Compound & Space group & experiment & Functional & Result \\
\hline
GaAuV₄C₂ & P6̄m2 & - & PBEsol with spin–orbit coupling & unscreened plasma energy ħω_pl 3.3 eV; root-mean-square Fermi velocity 0.34 ×10⁶ m/s; spin-summed density of states at the Fermi energy 0.44 per eV per atom; electron–phonon coupling constant λ 0.21; electron-phonon coupling parameter for transport 0.22; energy below which phonons contribute 50% of the transport coupling constant λtr 32 meV \\
CeCo4B4-type Rh₄YB₄ & - & electron–phonon coupling constant 0.69 (by McMillan's formula, from Tc and Debye temperature) & r²SCAN & unscreened plasma energy ħω_pl 3.8 eV; root-mean-square Fermi velocity 0.36 ×10⁶ m/s; spin-summed density of states at the Fermi energy 0.50 per eV per atom; electron–phonon coupling constant λ 1.04; electron-phonon coupling parameter for transport 1.07; energy below which phonons contribute 50% of the transport coupling constant λtr 15 meV \\
Sc2Ga2Te & R-3m & - & r²SCAN & unscreened plasma energy ħω_pl 2.4 eV; root-mean-square Fermi velocity 0.54 ×10⁶ m/s; spin-summed density of states at the Fermi energy 0.16 per eV per atom; electron–phonon coupling constant λ 0.11; electron-phonon coupling parameter for transport 0.12; energy below which phonons contribute 50% of the transport coupling constant λtr 23 meV \\
D03 Mg₃Pr & - & - & r²SCAN & unscreened plasma energy ħω_pl 4.3 eV; root-mean-square Fermi velocity 0.64 ×10⁶ m/s; logarithmic moment ωln of the Eliashberg function 13 meV; Allen–Dynes root-mean-square phonon frequency ω2 17 meV; λ⟨ω²⟩ 91 meV²; phonon energy at 50% of the integrated e-ph coupling strength λ 9.2 meV \\
In₃Te₄ & R3̄m & - & PBEsol with spin–orbit coupling & a-axis plasma energy 3.6 eV; plasma frequency ωp along c 2.3 eV \\
La3Pd4Ge4 & Immm & - & r²SCAN & unscreened plasma energy ħω_pl 3.4 eV; root-mean-square Fermi velocity 0.37 ×10⁶ m/s; logarithmic moment ωln of the Eliashberg function 9.6 meV; Allen–Dynes root-mean-square phonon frequency ω2 12 meV; λ⟨ω²⟩ 120 meV²; phonon energy at 50% of the integrated e-ph coupling strength λ 9.5 meV \\
Ir₃TbB₂ & P6/mmm & - & r²SCAN & unscreened plasma energy ħω_pl 4.4 eV; root-mean-square Fermi velocity 0.58 ×10⁶ m/s; logarithmic moment ωln of the Eliashberg function 9.8 meV; Allen–Dynes root-mean-square phonon frequency ω2 21 meV; λ⟨ω²⟩ 410 meV²; phonon energy at 50% of the integrated e-ph coupling strength λ 7.6 meV \\
Ir₄Si₅ & P2₁/m & - & r²SCAN & unscreened plasma energy ħω_pl 3.5 eV; root-mean-square Fermi velocity 0.71 ×10⁶ m/s; spin-summed density of states at the Fermi energy 0.14 per eV per atom; electron–phonon coupling constant λ 0.31; electron-phonon coupling parameter for transport 0.36; energy below which phonons contribute 50% of the transport coupling constant λtr 11 meV \\
TiAs & P6₃/mmc & - & r²SCAN & unscreened plasma energy ħω_pl 2.6 eV; root-mean-square Fermi velocity 0.31 ×10⁶ m/s; spin-summed density of states at the Fermi energy 0.47 per eV per atom; electron–phonon coupling constant λ 0.19; electron-phonon coupling parameter for transport 0.24; energy below which phonons contribute 50% of the transport coupling constant λtr 26 meV \\
Ga₃Pt₂RuSc₃ & P6̄2m & - & PBEsol with spin–orbit coupling & unscreened plasma energy ħω_pl 2.7 eV; root-mean-square Fermi velocity 0.27 ×10⁶ m/s; spin-summed density of states at the Fermi energy 0.63 per eV per atom; electron–phonon coupling constant λ 0.51; electron-phonon coupling parameter for transport 0.52; energy below which phonons contribute 50% of the transport coupling constant λtr 14 meV \\
TiZrN₂ & R3̄m & - & r²SCAN & a-axis plasma energy 7.4 eV; plasma frequency ωp along c 7.6 eV \\
hexagonal HfB₂ & - & - & PBEsol with spin–orbit coupling & a-axis plasma energy 4.6 eV; plasma frequency ωp along c 4.3 eV \\